Computed values

When electron carriers in triclinic AgZn<sub>3</sub>InS<sub>5</sub> (P1, triclinic) is calculated with HSE06 with spin–orbit coupling, the thermoelectric power at 900 K and a carrier density of 1e+18 cm⁻³ is -435 uV/K, the thermoelectric power at 900 K and a carrier density of 1e+19 cm⁻³ is -243 uV/K and the thermoelectric power at 900 K and a carrier density of 1e+20 cm⁻³ is -90 uV/K.

We ran DFT (LDA) on Ti3NbO8 (Cmmm) and found that its net spin moment is 0.05 μB per atom.

When cubic ZrPtCuAl (F-43m, cubic) is calculated with EAM (force field), the volume per atom is 16.8 Å³/atom.

When orthorhombic Y<sub>4</sub>Pd<sub>3</sub>Al (Pmm2, orthorhombic) is calculated with DFT (r2SCAN), the ρλ along the worst axis is 52.6 ×10⁻¹⁶ Ω m².

When orthorhombic IrBe<sub>2</sub> (Cmcm, orthorhombic) is calculated with DFT (r2SCAN), the Im ε<sub>inter</sub> at ħω = 0.5 eV is 4.8, the Im ε<sub>inter</sub> at ħω = 0.75 eV is 5.0, the Im ε<sub>inter</sub> at ħω = 1 eV is 6.8, the Im ε<sub>inter</sub> at ħω = 1.25 eV is 11, the Im ε<sub>inter</sub> at ħω = 1.5 eV is 15 and the Im ε<sub>inter</sub> at ħω = 2 eV is 15.

We ran r²SCAN+U on monoclinic CrSnO<sub>4</sub> (P2<sub>1</sub>/c, monoclinic) and found that its Cr RMS displacement per axis at 0 K is 0.036 Å, its Sn RMS displacement per axis at 0 K is 0.030 Å and its O RMS displacement per axis at 0 K is 0.052 Å.

When RbAuCl4 (C2/c) (on the r2SCAN+rVV10 structure) is calculated with G0W0 from HSE06, the calculated band-gap energy is 4.78 eV. When it is measured, the optical gap is 2.37 eV (layered ABX4 type, monoclinic, powder absorption spectroscopy).

When p-type carriers in orthorhombic BaCaPb (Pnma, orthorhombic) is calculated with r²SCAN with spin–orbit coupling (remark: The undoped crystal's own electrons and holes change the coefficient by 10 μV/K or more up to 10¹⁹ per cm³ at 600 K and up to 10²⁰ at 900 K, and the second set's often at heavier doping and lower temperature too. Those values, of which some even have their sign reversed, hang on the gap, and on giving electrons and holes the same relaxation time. r2SCAN usually makes a gap too narrow), the thermoelectric power at 900 K and a carrier density of 1e+18 cm⁻³ is -93 uV/K, the thermoelectric power at 900 K and a carrier density of 1e+19 cm⁻³ is -37 uV/K, the thermoelectric power at 900 K and a carrier density of 1e+20 cm⁻³ is 216 uV/K and the thermoelectric power at 900 K and a carrier density of 1e+21 cm⁻³ is 99 uV/K.

When EuCd2As2 (P-3m1) is calculated with r²SCAN+rVV10, the calculated band-gap energy is 0.00 eV.

We ran r²SCAN+U on spinel ZnFeCrO<sub>4</sub> (Imma, orthorhombic) (at T = 300 K) and found that its phononic part of the thermal conductivity for heat flow along the crystallographic a axis is 26 W/(m·K), its lattice thermal conductivity along the b axis is 28 W/(m·K) and its lattice thermal conductivity κ<sub>l</sub> in the c direction is 26 W/(m·K).

We ran DFT (r2SCAN) on tetragonal YAgSb<sub>2</sub> (P4/nmm, tetragonal) and found that its N(E<sub>F</sub>) with SOC is 0.25 per eV per atom.

When the (010) facet of orthorhombic CaTi<sub>5</sub>O<sub>11</sub> (Pnma, orthorhombic) (top layer O, then O and Ti<sub>2</sub>O, from the bulk band edges) is calculated with DFT (r2SCAN), the CBM depth below vacuum is 4.15 eV.

When trigonal SrGe<sub>2</sub> (P-3m1, trigonal) is calculated with r²SCAN-L, the volume per atom is 25.4 Å³/atom. In the lab, it shows a volume of 25.11 Å³/atom (diffraction).

When rhombohedral Sc<sub>2</sub>YAl<sub>2</sub>N<sub>5</sub> (R3m, rhombohedral) is calculated with DFT (PBEsol), the volume per atom is 10.6 Å³/atom.

When rhombohedral SrAu<sub>2</sub>Ga (R-3m, rhombohedral) is calculated with DFT (r2SCAN), the shortest Au–Ga bond length is 2.68 Å and the shortest Sr–Au bond length is 3.32 Å.

We ran r²SCAN+rVV10 on monoclinic UOIBr<sub>2</sub> (C2/m, monoclinic) and found that its formation enthalpy is -1.90 eV/atom.

We ran DFT (r2SCAN) on a crystalline Ru<sub>3</sub>W/amorphous HfO<sub>2</sub> gate stack (remark: a learned potential made the glass; this method failed its lab check) and found that its EWF is 4.216 eV.

When inverse Heusler Fe<sub>2</sub>CuAl is calculated with DFT (r2SCAN), the saturation magnetisation μ_0M_s is 1.20 T and the spin polarization at the Fermi level is -31 %. Experiment gives Fe2CuAl (F-43m) a saturation moment per atom of 0.825 μB (polycrystal, 5 K, SQUID magnetometry at 5 T).

We ran r²SCAN+rVV10 on tetragonal KNa<sub>2</sub>BN<sub>2</sub> (I4/mmm, tetragonal) and found that its calculated band-gap energy is 2.46 eV.

We ran r²SCAN+U on KBa2UO5 (Immm) and found that its magnitude of the U spin magnetic moment with spin-orbit coupling is 0.85 Bohr magnetons.

We ran hybrid DFT (HSE06) on a vacancy on the Cu sublattice in monoclinic Cu<sub>3</sub>POSe<sub>3</sub> (Cm, monoclinic) (Wyckoff site 4b, x = 0.17, y = 0.28, z = 0.59) and found that its (0/-) level relative to the valence band maximum is 0.06 eV and its (0/-) level's depth below the conduction band minimum is 1.21 eV.

When ZnGa<sub>2</sub>O<sub>4</sub>(110) covered by Al(100) is calculated with r²SCAN+rVV10, the closest atomic contact across the interface is 1.80 Å and the interface dipole (ID) is 0.08 eV.

We ran DFT (r2SCAN) on ScNi4In (F-43m) and found that its D<sub>calc</sub> is 8.21 g/cc, its energy relative to competing phases is -54 meV atom⁻¹, its cohesive energy per atom is 4.57 eV/atom and its total DOS at the Fermi energy is 0.74 per eV per atom.

When Ba6Au2TlI3 (C2/m) is calculated with r²SCAN+rVV10, the per-atom electron population of the occupied Ba(5p) states is 6.0, the band center ε_5p − E<sub>F</sub> of occupied Ba states is -14.59 eV, the per-atom electron population of the occupied Au(5d) states is 9.8, the band center ε_5d − E<sub>F</sub> of occupied Au states is -4.84 eV, the per-atom electron population of the occupied Tl(6s) states is 1.8 and the band center ε_6s − E<sub>F</sub> of occupied Tl states is -6.34 eV.